{"formula": "tetragonal YPO4", "xc": "HSE", "calculated E_g (direct) [eV]": 8.056, "measured": "optical gap 8.55 eV (powder, 7 K, exciton peak in VUV luminescence excitation spectrum)"}
{"formula": "tetragonal CsAl3", "sg": "I-4m2", "xc": "HSE", "calculated minimum direct band gap [eV]": 0.49}
{"formula": "Tl4SiS4", "sg": "I-4", "xc": "r2SCAN+rVV10", "mean atomic volume [Å³/atom]": 26.8}
{"formula": "rhombohedral CsBr2Cl", "sg": "R3m", "xc": "r2SCAN+rVV10 with independent particles and HSE06's gap, at long wavelengths", "IPA birefringence Δn(0) in the static limit": 0.877, "n(0) (IPA)": 1.99}
{"formula": "cubic Mg2RhAs", "sg": "F-43m", "xc": "GGA-PBEsol", "magnetization M [μB/atom]": 0.00}
{"formula": "KV4O8", "sg": "C2/m", "xc": "r2SCAN+U", "largest local moment [μ_B]": 1.38}
{"formula": "LaYAl2O6", "sg": "I-42m", "case": "-0.5% biaxial strain in the (001) plane", "xc": "r²SCAN", "ΔE vs. the undeformed cell [meV per atom]": 0.686, "average in-plane stress (tensile positive) [GPa]": -1.855}
{"formula": "zinc-blende CdSe", "sg": "F-43m", "case": "at 2 GPa", "xc": "GW (G₀W₀@PBE)", "calculated electronic band gap [eV]": 1.38, "measured": "CdSe (zincblende, F-43m) at ambient pressure: band gap 1.67 eV"}
{"formula": "tetragonal Na4Mg3ZnAs4", "sg": "I-42m", "xc": "GGA-PBEsol", "VRH shear modulus G [GPa]": 22.04, "E_VRH [GPa]": 55.04, "ω_max(Γ) of the simulation cell [cm⁻¹]": 335.8, "NaMgAs–NaZnAs mixing energy (P4/nmm endmembers as reference) [meV per atom]": -0.508, "ν_H": 0.249, "speed of sound (longitudinal, polycrystalline) [km s⁻¹]": 4.444}
{"formula": "B2 LuAu", "sg": "Pm-3m", "case": "+1.5% biaxial strain in the (001) plane", "xc": "GGA-PBEsol", "remark": "without LO-TO splitting", "highest phonon wavenumber at q = 0 (without LO–TO splitting) [cm⁻¹]": 86}
{"formula": "tetragonal TiNbRu2", "sg": "P4/mmm", "xc": "MACE-MPA-0 (machine-learned potential)", "wavenumber of the lowest-lying optical phonon at the Brillouin zone centre (negative if imaginary) [cm⁻¹]": 108.0}
{"formula": "tetragonal GaAl3Sb2As2", "sg": "P-4m2", "xc": "PET-OMat-S (machine-learned potential)", "wavenumber of the lowest-lying optical phonon at the Brillouin zone centre (negative if imaginary) [cm⁻¹]": 53.94}
{"formula": "Mg2Cd2HgTe5", "sg": "P3m1", "xc": "HSE06@PBE", "calculated E_g (direct) [eV]": 0.957}
{"formula": "cubic BeAlB", "sg": "F-43m", "xc": "GGA-PBEsol", "density [g cm⁻³]": 2.58, "electronic density of states at the Fermi level N(E_F) [per eV per atom]": 0.04}
{"formula": "Na2TlSb", "sg": "Fm-3m", "xc": "HSE", "mean atomic volume [Å³/atom]": 27.0}
{"formula": "tetragonal KTlCl4", "sg": "I41/a", "xc": "HSE", "calculated electronic band gap [eV]": 3.51}
{"formula": "Ba2PdO3", "sg": "Immm", "xc": "r²SCAN", "mean atomic volume [Å³/atom]": 17.5, "measured": "volume 17.39 Å³/atom (diffraction)"}
{"formula": "cubic CuNi2Si", "sg": "Fm-3m", "xc": "SevenNet-0 (machine-learned potential)", "remark": "without LO-TO splitting", "highest phonon wavenumber at q = 0 (without LO–TO splitting) [cm⁻¹]": 260}
{"formula": "double perovskite Ba2MgWO6", "case": "at p = 10 GPa", "xc": "BLYP", "calculated E_g (direct) [eV]": 2.873}
{"formula": "cubic CrIr3", "sg": "Pm-3m", "case": "without spin polarization", "xc": "GGA-PBE", "G-modulus [GPa]": 226, "Young's modulus of elasticity [GPa]": 552}
{"formula": "rhombohedral Ge2TeI2", "sg": "R3m", "xc": "vdW-DF-cx", "magnetization M [μB/atom]": 0.00}
{"formula": "monoclinic CrOF2", "sg": "C2/c", "xc": "r2SCAN+rVV10", "density [g cm⁻³]": 4.02, "formation energy ΔE_cp relative to the most competing phases [meV per atom]": 98, "cohesive energy (E_coh) [eV/atom]": 4.65, "electronic density of states at the Fermi level N(E_F) [per eV per atom]": 0.07}
{"formula": "cubic LiIn2Ge", "sg": "Fm-3m", "xc": "PET-MAD-S 1.6 (machine-learned potential)", "elastic stiffness constant C11 [GPa]": 32.94, "elastic stiffness constant C12 [GPa]": 49.44, "elastic stiffness constant C44 [GPa]": 10.40}
{"formula": "tetragonal GaAl2BN4", "sg": "I-42m", "xc": "PET-MAD-S 1.6 (machine-learned potential)", "wavenumber of the lowest-lying optical phonon at the Brillouin zone centre (negative if imaginary) [cm⁻¹]": 270.4}
{"formula": "L12 ScAl3", "xc": "GGA-PBE", "bulk modulus K [GPa]": 87, "measured": "bulk modulus 99 GPa (L1_2, 298 K)"}
{"formula": "K2Ni3Te4", "sg": "Fmmm", "xc": "r2SCAN+rVV10", "density [g cm⁻³]": 5.24, "formation energy ΔE_cp relative to the most competing phases [meV per atom]": 51, "cohesive energy (E_coh) [eV/atom]": 3.45}
{"formula": "anatase HfO2", "sg": "I41/amd", "case": "(100) surface, 8.0 Å film", "xc": "r²SCAN", "E_vac − E_VBM [eV]": 7.00}
{"formula": "BeSO4", "sg": "I-4", "xc": "r²SCAN", "formation energy per atom [eV/atom]": -2.03, "measured": "formation enthalpy -288.05 kcal/mol (α, 298 K)"}
{"formula": "orthorhombic Ru3Be", "sg": "Cmcm", "xc": "r²SCAN", "calculated electronic band gap [eV]": 0.00}
{"formula": "C14 Laves phase CaCd2", "xc": "r²SCAN", "density [g cm⁻³]": 5.90, "electronic density of states at the Fermi level N(E_F) [per eV per atom]": 0.40}
{"formula": "rhombohedral YCl", "sg": "R-3m", "case": "two-dimensional structure, 1L", "xc": "LDA", "cleaving energy [J m-2]": 0.19}
{"formula": "orthorhombic Ni3O4", "sg": "Cmmm", "case": "double counting: following, kelvin: 600", "xc": "PBEsol+DMFT at 600 K", "smaller of the magnetic-ion shares of the valence and conduction band edge states in DMFT, taken as 0 when no gap exists or a wide band sets it [%]": 1}